{"formula": "orthorhombic Nb2SeS", "sg": "Pmm2, orthorhombic", "case": "Pmm2 order with 25% unlike pairs", "xc": "PBEsol+DMFT", "maximum dynamically screened moment of a d shell in the paramagnetic state [μB]": 0.150, "largest equal-time local magnetic moment of any d shell [μB]": 1.747, "quasiparticle mass enhancement": 1.131}
{"formula": "orthorhombic SiSe2", "sg": "C2221, orthorhombic", "xc": "PBEsol", "volume per atom [Å^3/atom]": 27.9, "lab value": "SiSe2 (Ibam): volume 28.25 Å³/atom (diffraction)"}
{"formula": "CoIrS4", "sg": "P21/c", "case": "193Ir Mössbauer spectrum", "xc": "r2SCAN", "δ(Ir) relative to metallic Ir [mm/s]": -0.73}
{"formula": "tetragonal AgAu5Si", "sg": "P4/mmm, tetragonal", "xc": "r2SCAN", "real part of the dielectric function at 633 nm": -16, "imaginary relative permittivity (2nk) at 633 nm": 9.8}
{"formula": "tetragonal Mn3Co4Sn", "sg": "I4/mmm, tetragonal", "xc": "PET-OMat-S (machine-learned potential)", "lowest zone-center optical phonon frequency (negative if imaginary) [cm-1]": 146.1}
{"formula": "monoclinic Ag2HgGeSeS3", "sg": "Cm, monoclinic", "xc": "r2SCAN", "electron effective mass in the lightest direction [m0]": 0.10, "heaviest principal electron mass [m0]": 0.14, "CB to CB+1 separation ΔE at the CBM k-point [eV]": 2.42, "smallest splitting between the lowest and next conduction bands near the conduction band minimum [eV]": 2.32, "splitting between the spin-up and spin-down conduction band minima [eV]": 0.00, "hole effective mass in the lightest direction [m0]": 0.46}
{"formula": "tetragonal BaGaBi2", "sg": "P4/mmm, tetragonal", "xc": "r²SCAN+rVV10", "intraband plasma frequency [eV]": 5.55, "square root of the mean-square Fermi velocity [×10⁵ m/s]": 9.65, "product of resistivity and mean free path [×10⁻¹⁶ Ω m²]": 16.5, "lowest Drude plasma frequency [eV]": 3.16, "maximum plasma frequency [eV]": 6.42, "product of resistivity and electron mean free path along the most favourable axis [×10⁻¹⁶ Ω m²]": 12.9}
{"formula": "rhombohedral Ba4Ag3", "sg": "R-3m, rhombohedral", "xc": "r2SCAN", "Ba 5d PDOS at E_F (states/eV/Ba atom)": 1.08, "Ag 4d PDOS at E_F (states/eV/Ag atom)": 0.028}